Computed values

| compound | space group | system | theory | remark | result | lab value |
|---|---|---|---|---|---|---|
| magnesium orthosilicate (Mg2SiO4) | Cmc21 | Si-on-Mg antisite (Si_Mg), 4a site at (0, 0.36, 0.17) | DD-RSH-CAM | further charges may be stable | transition level (2+/0) above Ev 6.55 eV; transition level (2+/0) below Ec 2.16 eV | - |
| In0.375Ga0.625As0.875Sb0.125/In0.0625Al0.6875Ga0.25As0.5625Sb0.4375 interface (substrate: InP(001)) | - | - | HSE06 with spin–orbit coupling | - | conduction band discontinuity ΔEc (positive if higher in the second layer) 0.938 eV; valence band discontinuity ΔEv (positive if higher in the first layer) 0.102 eV; theoretical bandgap of the first layer 0.502 eV; theoretical bandgap of the second layer 1.54 eV | - |
| Y3Ag | Pnma | - | r2SCAN meta-GGA | - | avg. Bader vol. (Y) 25.0 Å^3; avg. Bader vol. (Ag) 41.3 Å^3 | - |
| Pd host with Zn solute at T = 900 K | - | - | r2SCAN meta-GGA | - | ΔG_seg (bulk → GB) -0.092 eV; GB segregation energy at the energetically preferred site -0.234 eV; solute misfit volume -1.785 Å^3 | - |
| Li4MoBr6F | F-43m | - | r2SCAN+U+rVV10 | - | mean net atomic charge of Li from Bader analysis 0.90 e; mean net atomic charge of Mo from Bader analysis 1.57 e; mean net atomic charge of Br from Bader analysis -0.71 e; mean net atomic charge of F from Bader analysis -0.93 e | - |
| LaAgI4 | C2/m | - | r2SCAN+rVV10 | - | electron effective mass along the b axis 0.67 mₑ; electron effective mass along [100] 6.5 mₑ | - |
| tantalum digermanide (TaGe2) | P4/nmm | - | HSE06 hybrid DFT | - | mean atomic volume 16.8 Å^3/atom | TaGe2 (P6222): volume = 15.79 Å³/atom (diffraction) |
| Ba3MnTa4O15 | P4/mbm | - | r2SCAN meta-GGA | - | average spin moment ms per Mn site including the moments it induces 2.93 Bohr magnetons | - |
| CaZr2O5 | Cmcm | - | r2SCAN meta-GGA | - | ρ 4.26 g/cm^3; E_compound − E_competing phases 36 meV atom⁻¹; crystal binding energy relative to isolated atoms 7.06 eV atom⁻¹ | - |
| zinc-blende GaP | F-43m | S on P's site next to a vacancy of P | r2SCAN meta-GGA | S_P–v_P can rearrange into a lower defect; v_P can rearrange into a lower defect | binding energy of the complex for (S_P-Va_P)^2+ formed from S_P^+ + Va_P^+ (> 0 is attractive) -0.13 eV | - |
| CeHf3O8 | P1 | - | r2SCAN meta-GGA | - | mean ε∞ 5.40; isotropic average of the static dielectric tensor 26.9; average polar phonon energy 69 meV; average phonon energy ⟨ħω⟩ 43 meV | - |
| rock-salt chromium mononitride | - | - | r2SCAN meta-GGA | - | scattering efficiency of the strongest Raman-active phonon 0 ×10⁻⁹ per cm per sr; Raman efficiency (total) 0 ×10⁻⁹ per cm per sr | - |
| LaAu2Al2 | P4/nmm | - | r2SCAN meta-GGA | - | K0 103 GPa | - |
| Al3AsP2 | Cmc21 | substitutional Mg on the Al site (Mg_Al) | r2SCAN+rVV10, against HSE06's band edges | - | acceptor ionisation energy (EA − EV) 0.22 eV; deepest defect level measured from the nearest band edge 0.22 eV | - |
| TmYAg2Se4 | Cmm2 | - | r2SCAN meta-GGA | - | electric field gradient Vzz at Ag 5.71 ×10²¹ V/m²; Ag quadrupolar asymmetry parameter ηQ 0.07; electric field gradient Vzz at Y 0.96 ×10²¹ V/m²; Y quadrupolar asymmetry parameter ηQ 0.08 | - |
| LaAu4ZnAl2 | R-3m | substitutional Cu on the Zn site (Cu_Zn), 1 out of 4 | r2SCAN meta-GGA | - | substitution energy 0.13 eV | - |
| Ti0.5Nb1.5GaC | P63/mmc | disordered solid solution | r2SCAN meta-GGA | - | mean atomic volume 14.2 Å^3/atom | - |
| I-42d AgInS2(110)/I-42d CdSiAs2(110) interface, lattice match 3 | - | - | r2SCAN+rVV10 | - | interfacial work of separation 0.73 J/m^2; closest atomic contact across the interface 2.13 Å; dipole at the interface 0.21 eV | - |
| BaZnAsF | P4/nmm | (100) face, BaZnAsF termination above BaZnAsF | r2SCAN meta-GGA | - | specific surface energy 0.64 J/m^2 | - |
| MnPt12Sn3 | P4/mmm | - | r2SCAN meta-GGA | - | elastic shear modulus 71 GPa; modulus of elasticity 193 GPa | - |
| Cu2Ag2Al | I4/mmm | - | r2SCAN+SOC | - | DOS near EF (about ±0.2 eV) 0.242 states/eV per atom | - |
| Sr2ZnMoO6 | P21/c | - | r2SCAN meta-GGA | - | conduction-band effective mass 2.20 mₑ | - |
| ScMoGe | Pnma | - | phonons alone in PBEsol, at 300 K | - | electron λ_mfp(300 K) 6.5 nm | - |
| BaNiZn4 | Immm | - | r2SCAN meta-GGA | - | bandwidth of hyperbolic dispersion 0.00 eV; mean imaginary dielectric constant ε₂ due to interband transitions at wavelengths of 800 to 2500 nm 42 | - |